Calculated properties

Task: estimate the DFT-r2SCAN result for tetragonal Sc4Co3Ga in P4/mmm, No. 123 (remark: metallic, and in good metals electrons carry most of the heat).
Answer: ratio of bulk modulus to shear modulus 1.46, v_l 5.80 km s⁻¹, v_t 3.47 km s⁻¹, v_m 3.84 km s⁻¹, T_D 449 K and κ_ph,min 1.1 W/m-K

Q: What does DFT-r2SCAN give for hexagonal YHfCu2Ga2 in P-6m2, No. 187 (remark: metallic, and in good metals electrons carry most of the heat)?
A: The ratio of bulk modulus to shear modulus is 1.61, the v_l is 4.84 km s⁻¹, the v_t is 2.82 km s⁻¹, the v_m is 3.13 km s⁻¹, the T_D is 358 K and the κ_ph,min is 0.86 W/m-K.

Q: What does DFT-r2SCAN give for monoclinic Pd4AgBi in C2/m, No. 12 (remark: metallic, and in good metals electrons carry most of the heat)?
A: The ratio of bulk modulus to shear modulus is 4.22, the v_l is 3.89 km s⁻¹, the v_t is 1.65 km s⁻¹, the v_m is 1.87 km s⁻¹, the T_D is 217 K and the κ_ph,min is 0.61 W/m-K.

Q: What does DFT-r2SCAN give for monoclinic Mo2GaC in C2/m, No. 12 (remark: metallic, and in good metals electrons carry most of the heat)?
A: The ratio of bulk modulus to shear modulus is 2.05, the v_l is 6.23 km s⁻¹, the v_t is 3.39 km s⁻¹, the v_m is 3.78 km s⁻¹, the T_D is 475 K and the κ_ph,min is 1.3 W/m-K.

Task: estimate the DFT-r2SCAN result for orthorhombic InTa2Se2S2 in Imm2, No. 44 (remark: metallic, and in good metals electrons carry most of the heat).
Answer: ratio of bulk modulus to shear modulus 1.81, v_l 3.45 km s⁻¹, v_t 1.95 km s⁻¹, v_m 2.17 km s⁻¹, T_D 226 K and κ_ph,min 0.50 W/m-K

Task: estimate the DFT-r2SCAN result for LaCoN3 in P-1.
Answer: ratio of bulk modulus to shear modulus 2.85, v_l 4.56 km s⁻¹, v_t 2.23 km s⁻¹, v_m 2.50 km s⁻¹, T_D 300 K and κ_ph,min 0.81 W/m-K

Q: What does r2SCAN+U give for monoclinic Ba3Mn2Ge4O14 in C2, No. 5?
A: The ratio of bulk modulus to shear modulus is 3.58, the v_l is 4.97 km s⁻¹, the v_t is 2.24 km s⁻¹, the v_m is 2.53 km s⁻¹, the T_D is 309 K and the κ_ph,min is 0.88 W/m-K.

Task: estimate the DFT-r2SCAN result for tetragonal Ba2Ag3Zn4Al in P-4m2, No. 115 (remark: metallic, and in good metals electrons carry most of the heat).
Answer: ratio of bulk modulus to shear modulus 4.41, v_l 3.21 km s⁻¹, v_t 1.34 km s⁻¹, v_m 1.51 km s⁻¹, T_D 158 K and κ_ph,min 0.40 W/m-K

Task: estimate the DFT-r2SCAN result for Ti5Ta5Mo2 in C2/m (remark: metallic, and in good metals electrons carry most of the heat).
Answer: ratio of bulk modulus to shear modulus 2.98, v_l 4.75 km s⁻¹, v_t 2.29 km s⁻¹, v_m 2.57 km s⁻¹, T_D 297 K and κ_ph,min 0.78 W/m-K

Q: What does DFT-r2SCAN give for hexagonal YbRh3B2 in P6/mmm, No. 191 (remark: metallic, and in good metals electrons carry most of the heat)?
A: The ratio of bulk modulus to shear modulus is 1.91, the v_l is 5.84 km s⁻¹, the v_t is 3.24 km s⁻¹, the v_m is 3.61 km s⁻¹, the T_D is 457 K and the κ_ph,min is 1.2 W/m-K.

Q: What does DFT-r2SCAN give for tetragonal YOs2Si2 in I4/mmm, No. 139 (remark: metallic, and in good metals electrons carry most of the heat)?
A: The ratio of bulk modulus to shear modulus is 1.91, the v_l is 5.35 km s⁻¹, the v_t is 2.97 km s⁻¹, the v_m is 3.31 km s⁻¹, the T_D is 386 K and the κ_ph,min is 0.96 W/m-K.

Task: estimate the r2SCAN+rVV10 result for KHCl2 in I4/mcm.
Answer: ratio of bulk modulus to shear modulus 1.82, v_l 4.01 km s⁻¹, v_t 2.26 km s⁻¹, v_m 2.52 km s⁻¹, T_D 265 K and κ_ph,min 0.59 W/m-K

Q: What does DFT-r2SCAN give for orthorhombic La2Ni3Cu in Fmmm, No. 69 (remark: metallic, and in good metals electrons carry most of the heat)?
A: The ratio of bulk modulus to shear modulus is 4.03, the v_l is 3.96 km s⁻¹, the v_t is 1.71 km s⁻¹, the v_m is 1.93 km s⁻¹, the T_D is 214 K and the κ_ph,min is 0.57 W/m-K.

Q: What does DFT-r2SCAN give for SrZn2GaSn in I4mm (remark: metallic, and in good metals electrons carry most of the heat)?
A: The ratio of bulk modulus to shear modulus is 1.73, the v_l is 4.03 km s⁻¹, the v_t is 2.31 km s⁻¹, the v_m is 2.56 km s⁻¹, the T_D is 272 K and the κ_ph,min is 0.61 W/m-K.

Task: estimate the DFT-r2SCAN result for rhombohedral Sc8As3SeS4 in R-3m, No. 166 (remark: metallic, and in good metals electrons carry most of the heat).
Answer: ratio of bulk modulus to shear modulus 1.53, v_l 6.45 km s⁻¹, v_t 3.81 km s⁻¹, v_m 4.22 km s⁻¹, T_D 470 K and κ_ph,min 1.1 W/m-K

Q: What does DFT-r2SCAN give for triclinic RhTi5S10 in P-1, No. 2 (remark: metallic, and in good metals electrons carry most of the heat)?
A: The ratio of bulk modulus to shear modulus is 1.45, the v_l is 5.96 km s⁻¹, the v_t is 3.58 km s⁻¹, the v_m is 3.96 km s⁻¹, the T_D is 449 K and the κ_ph,min is 1.1 W/m-K.

Task: estimate the DFT-r2SCAN result for hexagonal TaNb2B6 in P6/mmm, No. 191 (remark: metallic, and in good metals electrons carry most of the heat).
Answer: ratio of bulk modulus to shear modulus 1.42, v_l 8.23 km s⁻¹, v_t 4.96 km s⁻¹, v_m 5.49 km s⁻¹, T_D 780 K and κ_ph,min 2.3 W/m-K

Q: What does DFT-r2SCAN give for tetragonal Zr2TiPt4Sb4 in I-42m, No. 121?
A: The ratio of bulk modulus to shear modulus is 2.39, the v_l is 4.44 km s⁻¹, the v_t is 2.30 km s⁻¹, the v_m is 2.57 km s⁻¹, the T_D is 271 K and the κ_ph,min is 0.63 W/m-K.

Task: estimate the DFT-r2SCAN result for monoclinic Ca2ZnWO6 in C2/m, No. 12.
Answer: ratio of bulk modulus to shear modulus 2.49, v_l 6.29 km s⁻¹, v_t 3.22 km s⁻¹, v_m 3.61 km s⁻¹, T_D 472 K and κ_ph,min 1.4 W/m-K

Q: What does r2SCAN+U give for triclinic Fe2HfSnO6 in P1, No. 1?
A: The ratio of bulk modulus to shear modulus is 2.41, the v_l is 6.36 km s⁻¹, the v_t is 3.29 km s⁻¹, the v_m is 3.68 km s⁻¹, the T_D is 483 K and the κ_ph,min is 1.4 W/m-K.

In experiments on Mo5SiB2 (I4/mcm), the Debye temperature is 515 K (polycrystal, calorimetric, relaxation calorimetry).
Task: estimate the DFT-r2SCAN result for Mo5SiB2 in I4/mcm (remark: metallic, and in good metals electrons carry most of the heat).
Answer: ratio of bulk modulus to shear modulus 1.84, v_l 7.50 km s⁻¹, v_t 4.21 km s⁻¹, v_m 4.69 km s⁻¹, T_D 600 K and κ_ph,min 1.6 W/m-K

Q: What does DFT-r2SCAN give for LaAu6Si2 in P4/mmm (remark: metallic, and in good metals electrons carry most of the heat)?
A: The ratio of bulk modulus to shear modulus is 5.18, the v_l is 3.36 km s⁻¹, the v_t is 1.32 km s⁻¹, the v_m is 1.49 km s⁻¹, the T_D is 167 K and the κ_ph,min is 0.47 W/m-K.

Task: estimate the DFT-r2SCAN result for hexagonal Mg14ZnAl in P-6m2, No. 187 (remark: metallic, and in good metals electrons carry most of the heat).
Answer: ratio of bulk modulus to shear modulus 1.86, v_l 5.93 km s⁻¹, v_t 3.32 km s⁻¹, v_m 3.70 km s⁻¹, T_D 396 K and κ_ph,min 0.91 W/m-K

Q: What does DFT-r2SCAN give for tetragonal Ta3PdAu in I4mm, No. 107 (remark: metallic, and in good metals electrons carry most of the heat)?
A: The ratio of bulk modulus to shear modulus is 2.78, the v_l is 4.37 km s⁻¹, the v_t is 2.15 km s⁻¹, the v_m is 2.42 km s⁻¹, the T_D is 279 K and the κ_ph,min is 0.73 W/m-K.